Task: estimate the HSE result for Cs4CuGe2O7 (space group P-1).
Answer: calculated Eg 3.86 eV

Q: What does GFN1-xTB (tight binding) give for Ge7C (space group Pmm2) (+3% biaxial strain in the (010) plane, other dimensions held)?
A: The calculated Eg is 0.00 eV.

Q: What does r2SCAN+rVV10 give for nitratine (sodium nitrate)?
A: The calculated Eg is 3.65 eV.

Q: What does HSE give for NaGaO2 (sodium gallate) (space group R-3m)?
A: The calculated Eg is 5.02 eV.

Task: estimate the HSE result for BaPu2Cl8 (space group P-1).
Answer: calculated Eg 3.33 eV

Q: What does DFT-LDA give for layered LCO?
A: The calculated Eg is 0.91 eV.

Q: What does r2SCAN+U give for YCu2O4 (space group I41/a)?
A: The calculated Eg is 0.69 eV.

Task: estimate the HSE result for Ag2MgScF7 (space group Imm2).
Answer: calculated Eg 4.10 eV

Task: estimate the GW (G₀W₀@r2SCAN) result for ordered Hf0.5Zr0.5Si2C3 (space group Cm) (+2% biaxial strain in the (001) plane, other dimensions held).
Answer: calculated Eg 1.09 eV

Q: What does HSE give for ordered Cd0.75Hg0.25S (space group R3m) (+3% biaxial strain in the (11-20) plane)?
A: The calculated Eg is 1.25 eV.

Q: What does r²SCAN give for MnFe4 (space group I4/m)?
A: The calculated Eg is 0.00 eV.

Task: estimate the HISS result for InNbO4 (indium niobate) (space group P21212).
Answer: calculated Eg 4.63 eV

Task: estimate the HSE result for NbF5 (space group Pnma).
Answer: calculated Eg 7.01 eV

Q: What does HISS give for CsBe4P3 (space group P4/mmm) (at 8 GPa)?
A: The calculated Eg is 1.46 eV.

Task: estimate the QSGW result for Li2SiO3 (lithium metasilicate) (space group Cmc21) (on the r2SCAN structure).
Answer: calculated Eg 10.65 eV

Q: What does r2SCAN0 give for CdCl2-type nickel(II) chloride (space group R-3m)?
A: The calculated Eg is 5.96 eV.
In the lab, it shows a band gap of 4.7 eV (single crystal, 100 K, photoconductivity).

Q: What does HSE06+D3 give for Sn12PoS23 (space group R3)?
A: The calculated Eg is 1.76 eV.

Task: estimate the r2SCAN+rVV10 result for CsBr4 (space group P21/c).
Answer: calculated Eg 2.33 eV

Task: estimate the DFT-LDA result for La2YGa (space group P4/mmm).
Answer: calculated Eg 0.00 eV

Q: What does HSE give for Sr3LuBi3 (space group Pnma)?
A: The calculated Eg is 1.50 eV.

Task: estimate the HSE result for ordered Mg0.5Hg0.5Se (space group P3m1).
Answer: calculated Eg 1.11 eV

Q: What does HSE give for Rb2TbDyS4 (space group P2/m) (remark: 4f levels left out)?
A: The calculated Eg is 3.18 eV.

Task: estimate the HSE result for K3PaCl7 (space group Cm).
Answer: calculated Eg 3.27 eV

Q: What does r2SCAN+rVV10 give for C7H16ClN3SSn (space group P-1)?
A: The calculated Eg is 3.48 eV.

Task: estimate the HSE result for Na3PdAs3 (space group C2/m).
Answer: calculated Eg 0.00 eV

Task: estimate the HSE result for Ruddlesden–Popper Sr3Ti2O7.
Answer: calculated Eg 3.44 eV
Experiment gives Sr3Ti2O7 (I4/mmm) a band gap of 3.2 eV (layered perovskite).

Q: What does r2SCAN+rVV10 give for C9H6CoN6O2 (space group C2/m)?
A: The calculated Eg is 1.50 eV.

Q: What does HSE give for Pb3Zn3V2TeO14 (space group P321)?
A: The calculated Eg is 4.31 eV.
As measured, Pb3Zn3V2TeO14 (P321) has a band gap of 3.68 eV (trigonal).

Task: estimate the r²SCAN result for TiVMoIr (space group F-43m).
Answer: calculated Eg 0.00 eV

Q: What does HSE give for Ti3ZnIn2 (space group P4/mmm)?
A: The calculated Eg is 0.00 eV.

Task: estimate the HSE result for a random solid solution of (BixAs1−x)2Te3 (x = 0.6335) (space group R-3m).
Answer: calculated Eg 0.86 eV

Q: What does r²SCAN give for Fe5CoGa2 (space group Pbam)?
A: The calculated Eg is 0.00 eV.